Calculated properties

Sr5CaAg4Zn2 in C2/m by HSE06 hybrid DFT => density of states within about 0.4 eV of the Fermi level 0.688 states/eV per atom
rhombohedral ClErH in R-3m, (0001) face, terminated by Cl over Er by r2SCAN+rVV10 => work function 3.25 eV
monoclinic Sb5Sr in C2/m by r2SCAN+rVV10 => permittivity at 633 nm (ε1) -8.7, permittivity at 633 nm (ε2) 24
single-layer SnS2 supported on Pb(111) by r2SCAN+rVV10 with HSE06 band edges (remark: this method failed a lab check: a barrier's change between two contacts, against spectra) => electron barrier 0.163 eV, hole barrier 2.30 eV
monoclinic AlCaGa in C2/m by r2SCAN meta-GGA => resistivity times mean free path along worst axis 41.5 ×10⁻¹⁶ Ω m²
hexagonal lithium telluride in P63/mmc by HSE06 hybrid DFT => computed least direct gap 2.78 eV
orthorhombic In9Pd2Sr3 in Immm by r2SCAN meta-GGA => mean Bader charge (Sr) 1.35 e, mean Bader charge (Pd) -0.80 e, mean Bader charge (In) -0.27 e
hexagonal Cr3KTe3 in P63/m by r2SCAN meta-GGA => electrons per atom (filled shells, Te 5p) 4.7, band centre from the valence band top (filled shells, Te 5p) -2.66 eV
tetragonal Au2Sc in I4/mmm, neutral Sc vacancy (V_{Sc}), Sc-rich growth conditions by r2SCAN meta-GGA => formation energy 3.77 eV
monoclinic Cd2ORb2Se2 in C2/m, neutral Rb vacancy (V_{Rb}), 28-atom supercell, referenced to the pure elements by MACE-MPA-0 (machine-learned potential) => formation energy 2.17 eV
triclinic Ag2BaGeS3Se in P1 by r2SCAN+rVV10 => bulk modulus 45 GPa
β-molybdenum monoboride in Cmcm, +1.6% strain along the [010] axis, no transverse cell relaxation by r2SCAN+D3(BJ)-ATM (remark: doubtful: the k-mesh, or the interpolation on it, may be too coarse) => density of states within about 0.2 eV of the Fermi level 0.445 states/eV per atom, mean Fermi velocity 5.892 10⁵ m/s
tetragonal TlSe in I4/mcm, at 300 K by r2SCAN+rVV10 => lattice thermal conductivity (a) 0.37 W/(m K), lattice thermal conductivity (b) 0.37 W/(m K), lattice thermal conductivity (c) 0.96 W/(m K); vs measured: thermal conductivity 0.5 W/(m K) (300 K), thermal conductivity 0.62 W/(m K) (295 K, less the electrons' part, lattice part)
Bi4Ge3O12 in I-43d, holes by r2SCAN+SOC => Seebeck coefficient at 900 K (doping 1e+18 per cm³) 780 μV/K, Seebeck coefficient at 900 K (doping 1e+19 per cm³) 582 μV/K, Seebeck coefficient at 900 K (doping 1e+20 per cm³) 384 μV/K, Seebeck coefficient at 900 K (doping 1e+21 per cm³) 186 μV/K
TiAl(110) grown on CaZn2As2(10-11) by r2SCAN+rVV10 (remark: this method failed a lab check: work of separation) => work of separation 1.43 J/m²
tetragonal GeHf2SiV2 in P4mm by r2SCAN meta-GGA => absorption of a small sphere in water (400 to 700 nm) 13 μm²/μm³, absorption of a small sphere in water (700 to 1350 nm) 4.5 μm²/μm³